First-principles data

With r2SCAN+U+rVV10, we obtain for KTl2VCl6 (#148) an electron mass (in the ab plane) of 9.9 m_e and an electron mass (along c) of 3.9 m_e.
With DFT-HSE06, we obtain for AgZnGaS3 (I-42d) a volume of 21.1 Å³/atom.
Calculations on HfTe3 (#11) with HSE06+D3(BJ) yield a calculated band gap of 0.00 eV.
With r2SCAN+rVV10, we obtain for Li(N2H4)(BH4) (Cc) a nearest neighbours (N–H) of 1.02 Å, a nearest neighbours (B–H) of 1.21 Å and a nearest neighbours (Li–H) of 1.96 Å.
Calculations on Sr2GeO4 (#40) (ε_biax = -2% in the (010) plane) with DFT-PBEsol (remark: without LO-TO splitting) yield a top optical phonon of 740 cm-1.
Calculations on CrNb3(PO4)6 (#146) with r2SCAN+U shifted to the HSE06 gap yield an onset of direct absorption at 1 per μm of 3.99 eV, a calculated onset above band gap of 0.04 eV, an onset of direct absorption at 10 per μm of 4.91 eV, a direct absorption at 589 nm of 0.00 per μm and an efficiency of an ideal solar cell 0.5 μm thick by direct absorption of 0.0 %.
Calculations on cubic RuAl(100) deposited on orthorhombic BaCl2(100) with r2SCAN+rVV10 yield a shortest distance across of 2.38 Å and an interface dipole of 0.430 eV.
Calculations on cubic CdTe ([110] axis strained uniaxially by +1.5%) with PET-OMat-S (machine-learned potential) yield a volume of 36.6 Å³/atom. As measured, unstrained CdTe (F-43m) has a volume of 34.01 Å³/atom (diffraction).
Calculations on Ti5N7 (#123) with DFT-r2SCAN yield a net moment of 0.00 μB/atom.
With DFT-HSE06, we obtain for BiNbO4 (I41/a) a lattice constant a of 5.312 Å, a lattice constant c of 11.35 Å, a density of 7.588 g/cm³, a mean distance to the nearest neighbour of 1.955 Å and a mean distance from Bi to its 8 nearest neighbours of 2.448 Å. Experiment gives BiNbO4 (phase not stated) a density of 7.297 g/cm³ (from XRD lattice parameters).
With r2SCAN+rVV10 shifted to the HSE06 gap, we obtain for AgInGa4Te8 (C2) a calculated onset above band gap of 0.71 eV, an onset of direct absorption at 10 per μm of 2.19 eV, a direct absorption at 589 nm of 6.5 per μm and an efficiency of an ideal solar cell 0.5 μm thick by direct absorption of 18.9 %.
Calculations on Ba2Mg6Zn3 (#189) with DFT-r2SCAN yield a mean Bader basin volume (Ba) of 30.9 Å³, a mean Bader basin volume (Mg) of 17.8 Å³ and a mean Bader basin volume (Zn) of 45.2 Å³.
Calculations on C7H3Cl2NO4 (P-1) with r2SCAN+rVV10 yield a field gradient Vzz (N) of -2.05 ×10²¹ V/m², a field gradient's asymmetry (N) of 0.17, a quadrupole coupling size (N) of 1.01 MHz and a highest NQR line (N) of 0.801 MHz.
With r2SCAN with HSE06 band edges, we obtain for interstitial H in hexagonal RbMgF3 (P63/mmc) (in the growth that favours it most) a formation energy with Fermi level in mid gap of 1.63 eV.
With DFT-r2SCAN, we obtain for the (001) surface of Ba2Cd3O5 (Immm) a surface energy of 0.68 J/m2.
With DFT-r2SCAN, we obtain for SrAl3Si (#107) an interband ε2 (0.5 eV) of 31, an interband ε2 (0.75 eV) of 21, an interband ε2 (1 eV) of 18, an interband ε2 (1.25 eV) of 19, an interband ε2 (1.5 eV) of 18 and an interband ε2 (2 eV) of 25.
Calculations on Pb3Sn2CdS6 (#12) with DFT-r2SCAN yield a hole mass (harmonic mean over directions) of 0.140 m_e, a shear modulus (Hill average) of 19.76 GPa, a Young's modulus (Hill average) of 51.02 GPa, a Poisson's ratio (Hill average) of 0.291 and a longitudinal speed of sound in a polycrystal of 3.232 km/s.
With DFT-r2SCAN, we obtain for Sc5HfNi6 (#71) a mean Bader charge (Sc) of 1.49 e, a mean Bader charge (Hf) of 1.39 e and a mean Bader charge (Ni) of -1.48 e.
Calculations on Ga3Al2As3P2 (#8) (shear strain of +2.25% between the [001] and [010] directions) with MACE-MPA-0 (machine-learned potential) yield a lowest optical phonon at the zone centre (negative if imaginary) of 70.96 cm⁻¹.
With DFT (LDA), we obtain for HfRuRhAl (F-43m) a density of states within about 0.2 eV of the Fermi level of 0.080 states/eV per atom, a shear modulus (Hill average) of 111.0 GPa, a Young's modulus (Hill average) of 286.3 GPa, an elastic constant C11 of 386.9 GPa, an elastic constant C12 of 147.6 GPa and an elastic constant C44 of 105.5 GPa.
With r2SCAN+SOC, we obtain for Ac3AuO6 (#10) a valence spin splitting of 0.00 meV, a valence spin splitting coefficient α of 0.00 eV Å, a conduction spin splitting of 0.00 meV and a conduction spin splitting coefficient α of 0.00 eV Å.
With DFT-r2SCAN, we obtain for ZnHfN2 (#156) a bulk modulus of 200 GPa.
With DFT-r2SCAN, we obtain for BaSr3O4 (#221) (at 8 GPa) a lowest optical phonon at the zone centre (negative if imaginary) of 69.55 cm⁻¹.
With DFT-HSE06, we obtain for ZnCdSn3O8 (#8) ([010] axis strained uniaxially by +1%) a calculated band gap of 2.97 eV.